Task: estimate the r²SCAN+D3(BJ) result for C6H8O5 in P2/c.
Answer: volume per atom 8.1 Å³ per atom
Measurements on it find a volume of 8.54 Å³/atom (203 K, diffraction).

Task: estimate the r²SCAN result for CoPt3 in Cmmm.
Answer: Vzz at the Co nucleus 4.27 ×10²¹ V/m², magnitude of the Co quadrupole coupling constant 43.4 MHz and highest pure quadrupole resonance frequency of cobalt 9.13 MHz

Task: estimate the r²SCAN result for BaPtSeO6 in P312.
Answer: density-of-states mass of conduction electrons 2.0 m_0, effective density of states for electrons at T = 300 K 7.2e+19 per cm³, energy separation to the next conduction band 0.70 eV, hole eff. mass 10 m_0, hole DOS mass mdh 16 m_0 and effective density of states at the valence band edge at 300 K 1.7e+21 per cm³

Q: What does PBEsol0 give for a neutral Al-on-In antisite (site 4 of 5) in In5AlN6 in P3m1 (36-atom cell)?
A: The calculated widest band gap in the vicinity of the Fermi level is 1.596 eV and the calculated energy gap between occupied and unoccupied states is 1.596 eV.

Q: What does r²SCAN+rVV10 give for amorphous S50Te45Ge5 (remark: a learned potential made the glass)?
A: The specific heat capacity in the harmonic approximation at 500 K is 0.315 J/(g K) and the specific heat capacity in the harmonic approximation at 600 K is 0.317 J/(g K).

Q: What does r²SCAN give for Pb3Os2O8 in P2?
A: The formation energy is -1.18 eV per atom.

Task: estimate the r²SCAN result for Cs3(NH3)4F3 in I-43d (remark: signs depend on the cell's orientation).
Answer: Pockels coefficient r41 -0.53 pm/V

Task: estimate the r²SCAN+U shifted to the HSE06 gap result for Cs3UCl7 in Cm.
Answer: static refractive index n(0) 1.62, clamped-ion dielectric permittivity ε(∞) 2.64, 589 nm refractive index 1.65, long-wavelength Δn 0.015, 589 nm birefringence 0.020 and νd 35

Task: estimate the r²SCAN+U result for RbBaMnO4 in Pnma.
Answer: magnitude of the Ba quadrupole coupling constant 60.4 MHz, highest pure quadrupole resonance frequency of barium 32.2 MHz, Vzz at the Mn nucleus 0.54 ×10²¹ V/m², EFG asymmetry (Mn) 0.69, magnitude of the Mn quadrupole coupling constant 4.28 MHz and highest pure quadrupole resonance frequency of manganese 1.19 MHz

Q: What does LDA give for TaSn2S2Se4 in C2/m (+1.5% shear strain between [010] and [100])?
A: The density of electronic states g(E) within roughly 0.2 eV on either side of the Fermi level is 0.223 states/eV per atom.

Q: What does r²SCAN + SOC give for L12 Fe3Al in Pm-3m?
A: The mL(Fe) with spins along the a direction is 0.046 μ_B and the mL(Al) with spins along the a direction is 0.004 μ_B.

Task: estimate the r²SCAN result for SrCaZnAsP in Cmc2_1.
Answer: stiffness matrix element C11 125 GPa, stiffness matrix element C12 39.6 GPa, stiffness matrix element C13 26.3 GPa, stiffness matrix element C22 95.8 GPa, stiffness matrix element C23 34.2 GPa and stiffness matrix element C33 67.5 GPa

Task: estimate the PBEsol result for NiCuAl3 in P3m1.
Answer: volume per atom 13.9 Å³ per atom

Task: estimate the r²SCAN + SOC result for AgMgAlF6 in P-31c.
Answer: valence-band spin splitting Δv 0.00 meV, valence-band spin-splitting coefficient α 0.00 eV Å, conduction-electron spin splitting 0.00 meV and conduction-band spin-splitting coefficient α 0.00 eV Å

Q: What does r²SCAN give for BaSr5O6 in C2/m (remark: doubtful)?
A: The direction-averaged hole mass mh (harmonic mean) is 1.168 m_0.

Task: estimate the HSE06 + SOC result for holes in the valence band of Ca4Te2SeS in P2/m.
Answer: highest power factor normalised by the relaxation time at 300 K 2.7 ×10¹⁰ W/(m K² s), highest power factor normalised by the relaxation time at 600 K 8.5 ×10¹⁰ W/(m K² s) and highest power factor normalised by the relaxation time at 900 K 17 ×10¹⁰ W/(m K² s)